DFT results

Na2Ir4CdGe3 (P4mm) by DFT (r2SCAN) -> formation energy per atom -0.23 eV atom⁻¹
Na3HgTl (R3m) by DFT (r2SCAN) -> V/N 25.9 Å3/atom
Mn2VO4 (Imma) by r2SCAN+U -> largest local moment 4.08 μB
AgPb2SbSe4 (Cmmm) by r2SCAN+rVV10 -> magnetic moment 0.00 μB per atom
L10 FeNi (P4/mmm) by DFT (PBE) -> magnetic moment 1.58 μB per atom; vs measured: Fe0.5Ni0.5 (alloy, Fm-3m): saturation moment per atom 1.69 μB (experimental value quoted from Swartzendruber et al.)
KBaPb6 (Fm-3m) by r2SCAN+rVV10 -> ρ 9.27 g/cc, decomposition energy (negative if stable) 59 meV/atom, E_coh 3.01 eV atom⁻¹, total DOS at the Fermi energy 0.56 per eV per atom
Li3Ga2AlS3O3 (P1) by WC -> formation energy per atom -1.64 eV atom⁻¹
NbOCl3 (P-421m) by r2SCAN+D4 -> theoretical Eg 3.21 eV
Lu (P6_3/mmc) by DFT (PBEsol) -> elastic stiffness constant C13 23.48 GPa, elastic stiffness constant C33 100.1 GPa, elastic stiffness constant C44 34.34 GPa, Poisson's ratio (Voigt–Reuss–Hill average) 0.215, polycrystalline P-wave velocity 3.043 km s⁻¹, polycrystalline transverse sound velocity 1.834 km s⁻¹; vs measured: C13 28.3 GPa (hcp, single crystal, 77.2 K), C33 80.86 GPa (hcp, single crystal, 300 K), C44 27.74 GPa (hcp, single crystal, 147.4 K), Poisson's ratio 0.261 (polycrystal, 295 K), longitudinal speed of sound 2.765 km/s (293 K), transverse speed of sound 1.574 km/s (293 K)
cubic perovskite CsHgF3 by DFT (PBEsol) (remark: without LO-TO splitting) -> ω_max(Γ) 361 cm-1
Hf5CuSb2 (I4/mcm) by DFT (r2SCAN) -> ρ 12.22 g/cc, E_coh 5.55 eV atom⁻¹, total DOS at the Fermi energy 0.77 per eV per atom
La4Al3FeO12 (Im-3m) by HSEsol -> magnetic moment 0.05 μB per atom
CdBeSeTe (P3m1) by DFT (PBEsol) -> ρ 5.453 g/cc, average nearest-neighbor distance ⟨dNN⟩ 2.458 Å, unit-cell parameter a 4.063 Å, lattice constant c 6.988 Å, average distance from the Be site to its 4 nearest neighbors 2.417 Å
LiF, at a pressure of 3 GPa by DFT (PBEsol) -> theoretical minimum direct band gap 9.325 eV; vs measured: LiF (Fm-3m) at ambient pressure: band gap 14.2 eV (single crystal, direct)
CrB-type NiB by revPBE -> density of states within about 0.2 eV of the Fermi energy 0.286 states/eV per atom, average electron speed at the Fermi level 4.542 10⁵ m/s
NbRuGa2 (I-4m2), on the lattice of NbRuAl2 by PET-OMat-S (machine-learned potential) (remark: without LO-TO splitting) -> ω_max(Γ) 224 cm-1
MgO, +2% (110) biaxial strain, out-of-plane dimension fixed by PBE0@PBE -> theoretical Eg 6.71 eV; vs measured: unstrained MgO (Fm-3m): band gap 7.8 eV (direct)
Na2TlPb (Fm-3m) by DFT (r2SCAN) -> formation energy per atom -0.17 eV atom⁻¹
K2Sn2BiAs (Pmc2_1) by hybrid DFT (HSE06) -> theoretical Eg 0.46 eV
beta-tin-type InSb(100) surface (I-4m2), t_film = 8.7 Å by DFT (LDA) (remark: doubtful: it includes the strain energy of another functional's geometry) -> specific surface energy 0.53 J m-2
TiN by DFT (PBEsol) -> incompressibility 300 GPa; vs measured: bulk modulus 318 GPa (rock-salt)
Ag2BaF4 (P4/mmm) by DFT (r2SCAN) -> ρ 5.28 g/cc, decomposition energy (negative if stable) 70 meV/atom, E_coh 3.99 eV atom⁻¹
Ba3Sn2O4Te3 (R3m) by DD-r2SCANH with spin-orbit coupling -> DD-r2SCANH minimum direct gap minus fundamental gap 0.10 eV
NpRu2Si2 (I4/mmm) by DFT (r2SCAN) -> ρ 9.81 g/cc, decomposition energy (negative if stable) -156 meV/atom, E_coh 6.12 eV atom⁻¹, total DOS at the Fermi energy 0.51 per eV per atom